Calculated properties

Q: What does r²SCAN give for B19 VPt (space group Pmma)?
A: The highest magnetic moment on any atom is 1.39 μ_B, the J$_{s}$ is 0.00 T, the magnitude of the spin polarisation P at the Fermi energy is 0.0 % and the energy by which FM order is favored over the best competing order is -113 meV per magnetic atom.

Task: estimate the r²SCAN result for CsKLa$_{2}$O$_{4}$ (space group Pm).
Answer: high-frequency dielectric constant ε$_{∞}$ 3.65, frequency of the lowest-lying optic mode at the zone centre 48 cm-1, highest phonon frequency at Γ with the non-analytical term correction 483 cm-1, mean infrared-active phonon frequency 160 cm-1 and lattice contribution to the static permittivity 15.8

Q: What does r²SCAN give for cubic K$_{2}$O$_{3}$Sn$_{2}$?
A: The ρ$_{calc}$ is 4.13 g cm⁻³, the ΔE vs. competing phases is -56 meV per atom and the cohesive energy is 3.98 eV per atom.
As measured, K2O3Sn2 (rhombohedral, R-3m) has a density of 3.98 g/cm³.

Q: What does r²SCAN give for HgTiTe2 (space group P-3m1)?
A: The ρ$_{calc}$ is 6.83 g cm⁻³, the ΔE vs. competing phases is 31 meV per atom, the cohesive energy is 3.01 eV per atom and the electronic DOS g(E$_{F}$) is 0.31 per eV per atom.

Task: estimate the r²SCAN+rVV10 result for SbSrY (space group I4/mmm) (remark: the magnetic order is undecided).
Answer: highest magnetic moment on any atom 0.38 μ_B, J$_{s}$ 0.09 T, magnitude of the spin polarisation P at the Fermi energy 47 % and energy by which FM order is favored over the best competing order 3 meV per magnetic atom

Task: estimate the PBEsol result for Al$_{2}$GaP$_{3}$ (space group I-4m2) (at the lattice parameters of GaAl$_{2}$As$_{3}$).
Answer: hole effective mass (harmonic mean over directions) 0.251 m₀, G$_{Hill}$ 44.20 GPa, polycrystalline Young's modulus (Hill) 102.5 GPa, C11 115.0 GPa and C12 7.60 GPa

Task: estimate the PBE+D3(BJ) result for a sheet of NbSe2 (space group P63/mmc) (1 layer).
Answer: cleavage energy 0.73 J/m²

Q: What does r²SCAN+rVV10 give for In3Te2S (space group I4/mmm) (at 3 GPa)?
A: The atomic volume is 26.0 Å³/atom.

Task: estimate the PBEsol result for vanadium trialuminide (space group I4/mmm) (at the lattice parameters of AgAl$_{3}$).
Answer: average nearest-neighbor distance ⟨d$_{NN}$⟩ 2.850 angstrom and average distance from the V site to its 12 nearest neighbors 2.854 angstrom

Q: What does r²SCAN give for CrB4 (space group Immm)?
A: The bulk elastic modulus is 287 GPa.
In experiments on CrB4 (Pnnm), the bulk modulus is 232 GPa.

Task: estimate the r²SCAN result for MgMn6Ge6 (space group Cmmm).
Answer: ρ$_{calc}$ 6.69 g cm⁻³, ΔE vs. competing phases 57 meV per atom, cohesive energy 3.54 eV per atom and electronic DOS g(E$_{F}$) 0.37 per eV per atom

Q: What does r²SCAN give for Cu$_{2}$La$_{4}$S$_{3}$ (space group P-3m1)?
A: The formation energy from the elements is -1.66 eV per atom.

Q: What does r²SCAN+U give for F$_{6}$MnU (space group Fm-3m)?
A: The formation energy from the elements is -3.59 eV per atom.

Q: What does r²SCAN give for KBaTa2O6 (space group Fm-3m)?
A: The computed band-gap energy is 0.00 eV.

Q: What does PBE give for a $\mathrm{P_{Ge}}$ center (next to 3 Ge and 1 Si) in GeSi (space group Cm) (substituted fraction x = 1/18)?
A: The unit-cell edge length a is 13.13 angstrom, the b is 3.954 angstrom, the c-axis length is 5.608 angstrom, the avg. dopant–NN distance (4 neighbors) is 2.424 angstrom and the change in cell volume per atom is -0.796 %.

Task: estimate the PBE result for C$_{5}$Sc$_{2}$W$_{3}$ (space group P6$_{3}$/mmc).
Answer: net magnetization 0.00 μB per atom

Task: estimate the r²SCAN result for Co9O8Cl2 (space group P-4m2).
Answer: formation energy from the elements -1.08 eV per atom

Task: estimate the PBEsol result for AlInSb$_{2}$ (space group P-4m2).
Answer: atomic volume 31.8 Å³/atom

Q: What does optB86b-vdW give for CaSb$_{2}$Zn$_{2}$ (space group P-3m1) (biaxially strained by -1% in the (0001) plane)?
A: The atomic volume is 25.1 Å³/atom.
In the lab, unstrained CaSb2Zn2 (P-3m1) shows a volume of 25.50 Å³/atom (diffraction).

Q: What does PBE give for germanium dioxide (space group I-4m2)?
A: The computed band-gap energy is 3.39 eV.
When GeO2 (rutile, P42/mnm) is measured, the band gap is 4.68 eV (10 K, optical absorption).

Q: What does r²SCAN give for Zr2ZnGa5 (space group I4/mmm)?
A: The electrical resistivity of a square nanowire 8 nm wide at 300 K (r2SCAN) is 28.0 uOhm cm.

Q: What does r²SCAN give for LaP$_{2}$Th (space group R-3m)?
A: The direction-averaged CLTE at 300 K (full QHA with r2SCAN) is 7.6 ×10⁻⁶ K⁻¹ and the r²SCAN percentage of the remaining modes' thermal expansion offset at 300 K by modes that stiffen with increasing volume is 0.0 %.

Q: What does LDA give for CsF$_{4}$Rb$_{3}$ (space group Pm-3m)?
A: The atomic volume is 21.5 Å³/atom.

Q: What does LDA give for a $\mathrm{Sb_{W}}$ center (site 2 of 4) in Se$_{5}$Te$_{3}$W$_{4}$ (space group P3m1) (substituted fraction x = 1/12) (remark: doubtful: it includes the strain energy of another functional's geometry)?
A: The substitutional energy is 3.67 eV.

Task: estimate the r²SCAN result for hcp magnesium (biaxially strained by +0.5% in the (0001) plane).
Answer: lowest Γ-point phonon frequency excluding acoustic modes (imaginary reported as negative) 134.6 cm-1, ρ$_{ph}$(300 K) in the ab plane 4.432 uOhm cm, ρ$_{c}$ (phonon-limited, 300 K) 3.869 uOhm cm, λ$_{ep}$ 0.235 and electron MFP at 300 K 26.41 nm
As measured, unstrained Mg (P63/mmc) has a resistivity of 3.94 μΩ cm (single crystal, along c, 300 K) and an electron–phonon coupling constant of 0.35 (empirical, from tunnelling, Tc and specific heat). As measured, unstrained Mg (hcp, P63/mmc) has a resistivity of 4.5 μΩ cm (in the basal plane, 293 K).

Q: What does r²SCAN give for MgSi$_{2}$Y$_{2}$ (space group P4/mbm)?
A: The net magnetization is 0.00 μB per atom.

Q: What does PBEsol give for 2H-silver indium oxide (space group P6$_{3}$/mmc)?
A: The lowest Γ-point phonon frequency excluding acoustic modes (imaginary reported as negative) is 28.86 cm-1, the isotropic average of the lattice thermal conductivity tensor at 300 K is 17.68 W m⁻¹ K⁻¹, the κ$_{lat}$ ⊥ c at 300 K is 15.47 W m⁻¹ K⁻¹, the κ$_{L}$,c(300 K) is 22.10 W m⁻¹ K⁻¹ and the direction-averaged lattice contribution to the thermal conductivity at 300 K with every element isotopically pure is 17.75 W m⁻¹ K⁻¹.

Q: What does r²SCAN give for CdCl$_{4}$LiTl (space group Cmc2$_{1}$)?
A: The net magnetization is 0.00 μB per atom.

Q: What does r²SCAN give for AuBa$_{2}$NaO$_{4}$ (space group P4/mmm)?
A: The net magnetization is 0.00 μB per atom.

Task: estimate the r²SCAN result for BeScSi (space group P-6m2).
Answer: net magnetization 0.00 μB per atom

Q: What does r²SCAN give for potassium strontium vanadate (space group Pnma)?
A: The atomic volume is 15.4 Å³/atom.
In experiments on KSrVO4 (Pnma), the volume is 15.30 Å³/atom (diffraction).

Task: estimate the PBE result for YZn$_{2}$ (space group Imma).
Answer: net magnetization 0.00 μB per atom